Computed values

Formula, Space group, experimental value, Functional, Remark, Result
AgSrSeF, P4/nmm, -, r2SCAN, -, phonon entropy Sph(50 K) 23.6 J/(mol K); phonon entropy Sph(100 K) 62.0 J/(mol K); phonon entropy Sph(200 K) 118.4 J/(mol K); phonon entropy Sph(298 K) 155.2 J/(mol K); phonon entropy Sph(600 K) 223.2 J/(mol K); phonon entropy Sph(1000 K) 273.6 J/(mol K)
CuPd2Sb, Fm-3m, -, r2SCAN, -, E_hull 53 meV/atom; cohesive energy Ec 3.94 eV/atom; DOS at EF 0.52 per eV per atom; γ_band 4.88 mJ/(mol K²); mass density 10.52 g/cc; ΔHf (incl. SOC) -0.273 eV/atom
CuLa3Ge3, Imm2, -, r2SCAN, -, E_hull 48 meV/atom; cohesive energy Ec 4.73 eV/atom; DOS at EF 0.46 per eV per atom; γ_band 7.63 mJ/(mol K²); mass density 6.61 g/cc
1T-nickel ditelluride, P-3m1, "Sommerfeld coefficient 4.59 mJ/(mol K²) (from the low-temperature heat capacity, on a single crystal)", r2SCAN, -, superconducting energy gap 0.077 meV; London penetration length 51 nm; ξ 1200 nm; renormalized Sommerfeld coefficient γ0(1 + λep) 5.1 mJ/(K² mol of formula units); Fermi-level density of states g(EF) summed over spin 0.49 per eV per atom; free-carrier plasma frequency 4.7 eV
YScIn2, Fm-3m, -, r2SCAN, -, E_hull 48 meV/atom; cohesive energy Ec 3.78 eV/atom; DOS at EF 0.38 per eV per atom; γ_band 3.60 mJ/(mol K²); mass density 6.19 g/cc
AlGa3P2As2, Cmm2, -, PBEsol, -, lowest optical phonon frequency at Γ (imaginary shown as negative) 77.58 1/cm; αV/3 (300 K) 4.583 ppm/K; heat-capacity-weighted average of the mode Grüneisen parameters at 300 K 0.617; constant-pressure heat capacity at 300 K 178.64 J/(mol K); standard entropy at 298.15 K 228.32 J/(mol K)
beta-K2SO4-type cesium selenate (Cs2SeO4), -, -, r2SCAN, -, isochoric heat capacity CV at T = 50 K 69.3 J/(mol K); isochoric heat capacity CV at T = 100 K 96.6 J/(mol K); isochoric heat capacity CV at T = 200 K 123.9 J/(mol K); isochoric heat capacity CV at T = 298 K 140.0 J/(mol K); isochoric heat capacity CV at T = 600 K 162.4 J/(mol K); isochoric heat capacity CV at T = 1000 K 169.4 J/(mol K)
C10H16CdN6NiO2, C2/c, -, r2SCAN+rVV10, -, phonon entropy Sph(50 K) 61 J/(mol K); phonon entropy Sph(100 K) 158 J/(mol K); phonon entropy Sph(200 K) 328 J/(mol K); phonon entropy Sph(298 K) 461 J/(mol K); phonon entropy Sph(600 K) 788 J/(mol K); phonon entropy Sph(1000 K) 1112 J/(mol K)
Mn2Fe3Al4, P-3m1, -, r2SCAN, -, E_hull 49 meV/atom; cohesive energy Ec 4.10 eV/atom; DOS at EF 0.50 per eV per atom; γ_band 10.71 mJ/(mol K²); mass density 5.44 g/cc
Al8Mn4La, I4/mmm, -, r2SCAN, -, phonon entropy Sph(50 K) 14 J/(mol K); phonon entropy Sph(100 K) 77 J/(mol K); phonon entropy Sph(200 K) 221 J/(mol K); phonon entropy Sph(298 K) 330 J/(mol K); phonon entropy Sph(600 K) 545 J/(mol K); phonon entropy Sph(1000 K) 707 J/(mol K)
MoRh, P4/mmm, -, r2SCAN, -, standard entropy at 298.15 K 63.40 J/(mol K)
Ni3CoCa2Ge4, P-4m2, -, r2SCAN, -, E_hull 29 meV/atom; cohesive energy Ec 4.33 eV/atom; DOS at EF 0.44 per eV per atom; γ_band 10.3 mJ/(mol K²); mass density 6.25 g/cc
SnZn2Y6, Immm, -, r2SCAN, -, E_hull 57 meV/atom; cohesive energy Ec 3.82 eV/atom; DOS at EF 0.65 per eV per atom; γ_band 13.77 mJ/(mol K²); mass density 5.23 g/cc; ΔHf (incl. SOC) -0.383 eV/atom
SnVTa, Imma, -, PBEsol+DMFT, -, coefficient of the T-linear term in the electronic heat capacity 7.155 mJ/(mol K²)
Sr5Au2Ga, I4/mcm, -, r2SCAN, -, E_hull 12 meV/atom; cohesive energy Ec 2.89 eV/atom; DOS at EF 0.62 per eV per atom; γ_band 11.76 mJ/(mol K²); mass density 5.50 g/cc; ΔHf (incl. SOC) -0.563 eV/atom
Ir2Zn3Al8, Cmmm, -, r2SCAN, -, E_hull 61 meV/atom; cohesive energy Ec 4.05 eV/atom; DOS at EF 0.33 per eV per atom; γ_band 10.0 mJ/(mol K²); mass density 6.16 g/cc; ΔHf (incl. SOC) -0.395 eV/atom
EuCa2AsCl3, P4/mmm, -, r2SCAN+rVV10, -, E_hull 22 meV/atom; cohesive energy Ec 4.31 eV/atom; DOS at EF 0.019 per eV per atom; γ_band 0.35 mJ/(mol K²); mass density 3.53 g/cc
monoclinic titanium monoxide (TiO), C2/m, "heat capacity 39.96 J/(mol K) (s-A (low-temperature), 298 K)", r2SCAN+U, -, isochoric heat capacity CV at T = 50 K 2.4 J/(mol K); isochoric heat capacity CV at T = 100 K 12.4 J/(mol K); isochoric heat capacity CV at T = 200 K 30.4 J/(mol K); isochoric heat capacity CV at T = 298 K 39.0 J/(mol K); isochoric heat capacity CV at T = 600 K 46.8 J/(mol K); isochoric heat capacity CV at T = 1000 K 48.8 J/(mol K)
PdAl2 with Ag on 3 of 7 Pd sites and Bi on 1 of 14 Al sites, -, -, r2SCAN, -, relative volume of formation 8.76 %; energy of formation ΔEf -0.324 eV/atom; decomposition energy (compound minus competing phases) 0.069 eV/atom
Au3Pd4Nb, I4/mmm, -, r2SCAN, -, E_hull 26 meV/atom; cohesive energy Ec 4.39 eV/atom; DOS at EF 0.47 per eV per atom; γ_band 8.88 mJ/(mol K²); mass density 14.27 g/cc; ΔHf (incl. SOC) -0.261 eV/atom
AgBaF4, I4/mcm, -, r2SCAN, -, phonon entropy Sph(50 K) 27.6 J/(mol K); phonon entropy Sph(100 K) 72.0 J/(mol K); phonon entropy Sph(200 K) 144.6 J/(mol K); phonon entropy Sph(298 K) 196.2 J/(mol K); phonon entropy Sph(600 K) 295.8 J/(mol K); phonon entropy Sph(1000 K) 370.8 J/(mol K)
PtCr, P4/mmm, -, PBEsol+DMFT, -, coefficient of the T-linear term in the electronic heat capacity 28.88 mJ/(mol K²)
Ni2CaGe, P63/mmc, -, r2SCAN, -, E_hull 1 meV/atom; cohesive energy Ec 4.27 eV/atom; DOS at EF 0.54 per eV per atom; γ_band 5.12 mJ/(mol K²); mass density 5.49 g/cc
YCN2F, Cmcm, -, r2SCAN, -, phonon entropy Sph(50 K) 4.0 J/(mol K); phonon entropy Sph(100 K) 19.5 J/(mol K); phonon entropy Sph(200 K) 56.5 J/(mol K); phonon entropy Sph(298 K) 88.5 J/(mol K); phonon entropy Sph(600 K) 157.0 J/(mol K); phonon entropy Sph(1000 K) 214.0 J/(mol K)
amorphous Sn62Ga26W12 oxide, -, -, r2SCAN+rVV10, a learned potential made the glass, vibrational entropy at 300 K 2.33 k_B per atom; zero point energy EZP 70.8 meV/atom
ordered In0.5Ga0.5N, Cm, -, PBEsol, -, αV/3 (300 K) 3.937 ppm/K; heat-capacity-weighted average of the mode Grüneisen parameters at 300 K 0.786; constant-pressure heat capacity at 300 K 37.80 J/(mol K); standard entropy at 298.15 K 39.92 J/(mol K)
MnTa2, I4/mmm, -, PBEsol+DMFT, -, coefficient of the T-linear term in the electronic heat capacity 3.219 mJ/(mol K²)
Al4NiSc, Pmma, -, r2SCAN, -, E_hull 93 meV/atom; cohesive energy Ec 4.31 eV/atom; DOS at EF 0.57 per eV per atom; γ_band 8.04 mJ/(mol K²); mass density 3.65 g/cc
VW2, Fmmm, -, r2SCAN, -, E_hull 31 meV/atom; cohesive energy Ec 6.93 eV/atom; DOS at EF 0.54 per eV per atom; γ_band 3.78 mJ/(mol K²); mass density 15.41 g/cc; ΔHf (incl. SOC) -0.055 eV/atom
Al14GaZn, Amm2, -, r2SCAN, -, E_hull 34 meV/atom; cohesive energy Ec 3.38 eV/atom; DOS at EF 0.37 per eV per atom; γ_band 13.9 mJ/(mol K²); mass density 3.34 g/cc
AuPtCa2, P21/m, -, r2SCAN, -, E_hull 0.0 meV/atom; cohesive energy Ec 4.25 eV/atom; DOS at EF 0.34 per eV per atom; γ_band 3.16 mJ/(mol K²); mass density 8.21 g/cc; ΔHf (incl. SOC) -0.901 eV/atom
ZnPtNi2, I4/mmm, -, r2SCAN, -, E_hull 100 meV/atom; cohesive energy Ec 4.33 eV/atom; DOS at EF 0.92 per eV per atom; γ_band 8.64 mJ/(mol K²); mass density 12.64 g/cc; ΔHf (incl. SOC) -0.214 eV/atom